Simulation summary

r²SCAN predicts that B2 Hg1 O6 Sn1 (R-3) has a magnetic moment of 0.0 μB/atom.

WC predicts that CaMg2Bi2 (P-3m1) (at 4 GPa) has a hole mass (harmonic mean over directions) of 0.138 m_e. In the lab, CaMg2Bi2 (P-3m1) at ambient pressure shows a hole mass of 0.46 m_e (single crystal, density-of-states mass from room-temperature Seebeck and Hall data).

HSE06 predicts that Cu1 F4 K1 (Cmcm) has a density of 3.36 g/cm³.

r²SCAN predicts that Al1 La3 O6 (Cmc2_1) (remark: without LO-TO splitting) has a highest zone-center phonon of 717 cm-1.

r²SCAN predicts that LuHfHO3 (P-1) has a density of 9.21 g/cm³, an energy above competing phases of 52 meV/atom and a cohesive energy of 6.68 eV/atom.

r²SCAN gives In2 Sr3 (I4/mmm) a formation energy of -0.5 eV/atom.

r²SCAN+rVV10 predicts that NbVS4 (Pm) has a largest atomic moment of 1.13 μB, a magnetisation of 0.00 T and a lead of parallel spins over the best other order of -12 meV per magnetic atom.

PET-OMAD-S (machine-learned potential) gives BAlSb2 (R3m) a formation energy of 0.3 eV/atom.

HSE06 gives HgCrF8 (Cmmm) a computed least direct gap of 1.18 eV.

PBE0 predicts that cubic GaAs ([001] axis strained uniaxially by +1.5%) has a computed band gap of 1.8 eV. In the lab, unstrained GaAs (F-43m) shows a band gap of 1.4 eV (300 K).

PBEsol gives Li1 Lu1 (Pm-3m) (same cell size and shape as LuAu) an electron-phonon coupling constant λ of 0.387 and an electrons' mean free path at 300 K of 3.902 nm.

HSEsol gives K2NaScAs2 (Ibam) a formation energy of -0.9 eV/atom.

r²SCAN predicts that Al1 K1 S2 (R-3m) has a density of 2.64 g/cm³, an energy above competing phases of 168 meV/atom and a cohesive energy of 3.95 eV/atom.

r²SCAN gives In1 Ni4 Tm1 (F-43m) a density of 10.33 g/cm³, an energy above competing phases of -44 meV/atom and a states at Fermi level of 0.74 per eV per atom.

r²SCAN predicts that Ge1 Pd1 (P6_3/mmc) has a density of 8.818 g/cm³, a mean distance to the nearest neighbour of 2.566 Å, a lattice constant a of 3.690 Å, a lattice constant c of 5.719 Å and a mean distance from Pd to its 6 nearest neighbours of 2.566 Å.

r²SCAN+rVV10 gives CsPb2I4Cl (I4/mcm) a magnetic moment of 0.0 μB/atom.